Compound, Space group, Case, expt., Theory, Result
wurtzite CdS, P63mc, -, "volume 25.12 Å³/atom (diffraction), density 4.8 g/cm³ (hexagonal), bulk modulus 59 GPa (hexagonal, 293 K, polycrystal average from single-crystal data), heat capacity 48.7 J/(mol K) (298 K)", r²SCAN+rVV10, V(300 K) 25.15 Å³/atom; density ρ at room temperature 4.77 g cm⁻³; static-lattice bulk modulus 63 GPa; 0 K bulk modulus 62 GPa; 300 K bulk modulus 62 GPa; constant-pressure heat capacity at room temperature 46.4 J/(mol K)
Li3Mg13, "Amm2, #38", -, -, DFT (r2SCAN), energy above the convex hull 8 meV per atom; cohesion energy 1.71 eV atom⁻¹; D(EF) 0.34 per eV per atom; γ_bare 12.8 mJ/(mol K²); theoretical density 1.59 g cm⁻³
Rh6CoNi, "Pmma, #51", 2/2 SL, -, PBEsol+DMFT, γ 61.656 mJ/(mol K²)
Ba2Mg3Ag, R-3m, -, -, DFT (r2SCAN), energy above the convex hull 64 meV per atom; cohesion energy 2.10 eV atom⁻¹; D(EF) 0.93 per eV per atom; γ_bare 13.14 mJ/(mol K²); theoretical density 3.97 g cm⁻³
BaPtTaO6, "P312, #149", -, -, DFT (r2SCAN), energy above the convex hull 113 meV per atom; cohesion energy 5.77 eV atom⁻¹; D(EF) 0.15 per eV per atom; γ_bare 3.15 mJ/(mol K²); theoretical density 7.19 g cm⁻³; formation energy with SOC -2.149 eV atom⁻¹
YZn11Ga, "C2/m, #12", -, -, DFT (r2SCAN), energy above the convex hull 21 meV per atom; cohesion energy 1.97 eV atom⁻¹; D(EF) 0.22 per eV per atom; γ_bare 6.6 mJ/(mol K²); theoretical density 7.33 g cm⁻³
Heusler HfPd2Al, Fm-3m, -, "linear thermal expansion coefficient 14 10⁻⁶/K (cubic Heusler, 293 to 723 K, high-temperature powder x-ray diffraction)", PET-OMAD-S (machine-learned potential), average linear thermal expansion coefficient at room temperature 13.26 10⁻⁶/K; Grüneisen coefficient at a temperature of 300 K 2.543; isobaric heat capacity at room temperature 98.36 J/(mol K); entropy at 298.15 K 163.12 J/(mol K)
BaU2O6, "P4/mmm, #123", -, -, "harmonic phonons (r²SCAN+U, with PBEsol+U's Born charges)", r2SCAN+U top-to-bottom frequency ratio of the first phonon gap (1 if gapless) 1.42; r2SCAN+U ZPE 48.6 meV per atom; r2SCAN+U vibrational entropy S_vib at 298 K 234.9 J/(mol K); r2SCAN+U harmonic constant-volume heat capacity at 298 K 192.6 J/(mol K)